Calculated properties

Hf2Te (No. 12), at a temperature of 300 K by DFT-r2SCAN (remark: metallic, and in good metals electrons carry most of the heat; the lattice part leaves out scattering by electrons, so may be too high) -> κ_el at room temperature from the Wiedemann–Franz relation 6.3 W m⁻¹ K⁻¹, lattice contribution to the thermal conductivity parallel to a 2.7 W m⁻¹ K⁻¹, b-direction phonon thermal conductivity k_ph 4.0 W m⁻¹ K⁻¹, κ_lat (c axis) 3.0 W m⁻¹ K⁻¹
Ba3Sn5 (No. 63) by SG4 -> volume per atom 33.4 A^3/atom; vs measured: volume = 34.51 Å³/atom (diffraction)
La3CTe2 (C2/c) by r2SCAN+rVV10 -> free-carrier plasma energy without interband screening 2.61 eV, minimum unscreened plasma energy over polarizations 2.22 eV, lowest bulk plasmon energy 1.04 eV, photon-energy span of the clear window above the plasmon 0.27 eV, α_s (opaque sample) 68 %, visible transmittance T_vis at a film thickness of 10 nm 47 %
2H-BaNiO3 (P63/mmc) by r2SCAN + SOC -> valence-band spin splitting 0.00 meV, valence-band spin-splitting coefficient α 0.00 eV Å, spin-orbit-induced spin splitting in the conduction band 0.00 meV, conduction-band spin-splitting coefficient α 0.00 eV Å
Zr2O (No. 60) by DFT-r2SCAN -> E_form -1.98 eV per atom
Ga2TeS2 (No. 9) by DFT-r2SCAN -> average net Bader charge per Ga atom 1.11 e, average net Bader charge per Te atom -0.41 e, average net Bader charge per S atom -0.91 e
CsYSe4 (No. 125), at a temperature of 300 K by r2SCAN+rVV10 -> phonon thermal conductivity in the a direction inside one 100 nm grain 1.5 W m⁻¹ K⁻¹, κ_L along b in a single 100 nm grain 1.5 W m⁻¹ K⁻¹, grain-interior phonon thermal conductivity parallel to c at 100 nm grain size 0.65 W m⁻¹ K⁻¹
Y3O4Br (No. 63), oxygen-site vacancy (V_O), 4c site (0, 0.57, 0.25), most favorable growth conditions for this defect by r2SCAN with HSE06 band edges -> formation energy in the +2 charge state with the Fermi level at the valence band maximum -6.66 eV, formation energy in the +1 charge state with the Fermi level at the valence band maximum -3.76 eV, formation energy in the 0 charge state with the Fermi level at the valence band maximum 0.50 eV, formation energy in the -1 charge state with the Fermi level at the valence band maximum 6.22 eV, formation energy in the -2 charge state with the Fermi level at the valence band maximum 12.15 eV
LaIn2 (No. 191) by DFT-r2SCAN -> average QTAIM atomic volume of La 25.7 Å3, average QTAIM atomic volume of In 29.6 Å3
YAuAl3 (No. 107) by DFT-r2SCAN -> unscreened plasma frequency 4.3 eV, rms Fermi velocity 0.76 ×10⁶ m/s, total DOS at the Fermi level (both spins) 0.24 per eV per atom, electron–phonon mass-enhancement parameter λ 0.27, λ_tr 0.28, λ_tr-weighted median phonon energy 12 meV
CdxMg1−xSe (x = 0.3125)/Hg0.1875Cd0.8125S0.625Se0.375 interface, pseudomorphic on InP(001) by HSE06 + SOC -> conduction band offset E_c(Hg0.1875Cd0.8125S0.625Se0.375) − E_c(Cd0.3125Mg0.6875Se) -0.988 eV, valence band offset E_v(Cd0.3125Mg0.6875Se) − E_v(Hg0.1875Cd0.8125S0.625Se0.375) -0.323 eV, theoretical E_g(Cd0.3125Mg0.6875Se) 2.694 eV, theoretical E_g(Hg0.1875Cd0.8125S0.625Se0.375) 1.383 eV
Y2PdSn (No. 38) by DFT-r2SCAN -> free-carrier plasma energy without interband screening 2.86 eV, minimum unscreened plasma energy over polarizations 1.48 eV, lowest bulk plasmon energy 12.92 eV, α_s (opaque sample) 48 %, visible transmittance T_vis at a film thickness of 10 nm 29 %, spectral width of the hyperbolic regime 0.15 eV